Simulation summary

Calculations on ScAgF4 (#14) with HISS yield a calculated Eg of 5.20 eV.
In the lab, MoTe2 (P63/mmc) shows a band gap of 1.0 eV (indirect, bulk). Calculations on 2H-molybdenum ditelluride (#194) with HSE06 hybrid DFT yield a calculated Eg of 1.19 eV.
Calculations on KAg3TiSe4 (#215) with HSE06 hybrid DFT yield a calculated Eg of 2.19 eV.
With DFT (PBEsol), we obtain for RuSn4 (#68) a calculated Eg of 0.00 eV.
With r2SCAN meta-GGA, we obtain for BaRh4Se8 (C2/m) a calculated Eg of 0.56 eV.
Measurements on unstrained InAs (F-43m) find a band gap of 0.36 eV. With HSE06 hybrid DFT, we obtain for B1 indium(III) arsenide (-3% strain applied along the [110] axis) a calculated Eg of 0.00 eV.
With r2SCAN+rVV10, we obtain for ScSbTe3 (#62) a calculated Eg of 0.86 eV.
With HSE06 hybrid DFT, we obtain for PrSCl (#14) (remark: 4f levels left out) a calculated Eg of 3.64 eV.